DFT results

| compound | symmetry | system | theory | remark | result | observed |
|---|---|---|---|---|---|---|
| cubic double perovskite Sr2MgWO6 | - | - | DFT-r2SCAN | - | E_hull 6 meV atom⁻¹; atomization energy per atom 6.04 eV/atom; theoretical density 6.43 g/cc; heat of formation with spin-orbit effects included -3.008 eV/atom | - |
| F-43m GaP(110) on an I-42d AgAlS2(110) substrate | - | - | r2SCAN+rVV10 | - | interfacial separation energy per unit area 0.73 J/m^2; smallest atom-to-atom distance between the two slabs 2.22 Å; potential energy step across the interfacial dipole layer -0.09 eV | - |
| BeCdSi2P4 | I-4 | - | strained cells' levels (r2SCAN, without spin-orbit coupling) | - | deformation potential constant for holes 2.4 eV | - |
| YSi2 | P6/mmm | - | DFT-PBEsol | without LO-TO splitting | highest phonon wavenumber at q = 0 (without LO–TO splitting) 417 cm⁻¹ | - |
| B5AlN4P2 | R3 | under biaxial strain of -0.5% in the (0001) plane | DFT-HSE06 | - | calculated bandgap 3.25 eV | - |
| Ga2AsP channel with a TaO1.82N0.45 dielectric | - | - | dielectric-dependent PBE0 | a learned potential made the glass; this method failed its lab check | calculated forbidden gap width of the dielectric 4.175 eV | - |
| ZrTaSi | P4/nmm | - | GAM | - | V/N 17.5 Å3/atom | - |
| CaNi5 | P6/mmm | (20-21) surface, nonmagnetic calculation | DFT-r2SCAN | - | work function Φ 3.85 eV | - |
| Rb3AgCd2F9 | P-3m1 | - | DFT-r2SCAN | - | mean-field ordering temperature 225 K; θ_CW 225 K; magnon bandwidth 178 meV | - |
| Ba7Zr(BO3)6 | R-3 | Ba on Zr's site | r2SCAN with HSE06 band edges | further charges may be stable | 0–0 transition energy for electron capture starting from charge state -1 3.95 eV; E_rel (e⁻ capture at q = -1) 1.02 eV; mean energy of the phonons coupled to electron capture by a center of charge -1 74 meV; classical electron capture barrier for charge state -1 2.09 eV; luminescence peak if a centre of charge -1 captures an electron radiatively 2.93 eV; photoluminescence linewidth at 300 K for recombination of a conduction-band electron with the defect in charge state -1 0.69 eV | - |
| Ba4SbS2 | Cmcm | - | r2SCAN+rVV10 | - | DOS at the Fermi level (SOC included) 0.10 per eV per atom | - |
| GeO | Pca21 | holes | r2SCAN + SOC | - | thermopower at 900 K for a doping level of 1e+18 cm⁻³ 641 μV K⁻¹; thermopower at 900 K for a doping level of 1e+19 cm⁻³ 443 μV K⁻¹; thermopower at 900 K for a doping level of 1e+20 cm⁻³ 248 μV K⁻¹; thermopower at 900 K for a doping level of 1e+21 cm⁻³ 86 μV K⁻¹ | - |
| BaAgScTe3 | Cmcm | - | DFT-r2SCAN | - | V/N 31.0 Å3/atom | - |
| MnP-type WP | Pnma | - | DFT-r2SCAN | - | ⟨q_Bader⟩(W) 0.92 e; ⟨q_Bader⟩(P) -0.92 e | - |
| Ca2Ta2O7 | C2/m | Nd on Ca's site, in the growth that favours it most | r2SCAN with HSE06 band edges | - | formation energy at the VBM for charge state +1 -3.96 eV; formation energy at the VBM for charge state 0 1.10 eV; formation energy at the VBM for charge state -1 7.02 eV | - |
| CdLi5 | P-62m | - | PET-MAD-S 1.6 (machine-learned potential) | - | elastic constant C44 8.22 GPa; polycrystalline Poisson's ratio ν (Hill average) 0.265; polycrystalline P-wave velocity 3.930 km/s; polycrystalline transverse sound velocity 2.222 km/s; θ_D from the mean sound velocity 278.1 K | - |
| Zn2SnGeN4 | Pmn2_1 | (1 2 0) surface, terminated by ZnN over Sn, N and ZnN, from the bulk band edges | DFT-r2SCAN | - | surface electron affinity 4.14 eV | - |
| 1T-TaSe2 | P-3m1 | - | HSE06+D3(BJ) | - | V/N 20.2 Å3/atom | TaSe2 (P63/mmc): volume = 21.58 Å³/atom (diffraction) |
| Nb5B6 | Cmmm | - | DFT-r2SCAN | - | C_abs/V of a small sphere in water (400–700 nm) 14 μm²/μm³; C_abs/V of a small sphere in water (700–1350 nm) 5.3 μm²/μm³ | - |
| KFeO2 | Pbca | - | r2SCAN+U | - | E_hull 0.0 meV atom⁻¹; theoretical density 3.37 g/cc | - |
| NbPt6Ga | P4/mmm | - | DFT-PBEsol | - | elastic constant C33 350.9 GPa; elastic constant C44 110.0 GPa; polycrystalline Poisson's ratio ν (Hill average) 0.335; polycrystalline P-wave velocity 4.589 km/s; polycrystalline transverse sound velocity 2.285 km/s; θ_D from the mean sound velocity 308.8 K | - |
| Al3BP3Sb | Amm2 | - | PET-MAD-S 1.6 (machine-learned potential) | - | VRH shear modulus G 52.15 GPa; polycrystalline Young's modulus (Hill) 129.4 GPa; polycrystalline Poisson's ratio ν (Hill average) 0.240; Vickers hardness (empirical model) 7.875 GPa; polycrystalline P-wave velocity 6.933 km/s; polycrystalline transverse sound velocity 4.053 km/s | - |
| AgCoO2 | P63/mmc | - | r2SCAN+U | - | phonon contribution to the Helmholtz free energy (T = 50 K) 72 meV atom⁻¹; phonon contribution to the Helmholtz free energy (T = 100 K) 71 meV atom⁻¹; phonon contribution to the Helmholtz free energy (T = 200 K) 63 meV atom⁻¹; phonon contribution to the Helmholtz free energy (T = 298 K) 48 meV atom⁻¹; phonon contribution to the Helmholtz free energy (T = 600 K) -33 meV atom⁻¹; phonon contribution to the Helmholtz free energy (T = 1000 K) -195 meV atom⁻¹ | - |
| Li3CaCrN3 | R-3 | - | DFT-HSE06 | - | calculated bandgap 1.90 eV | - |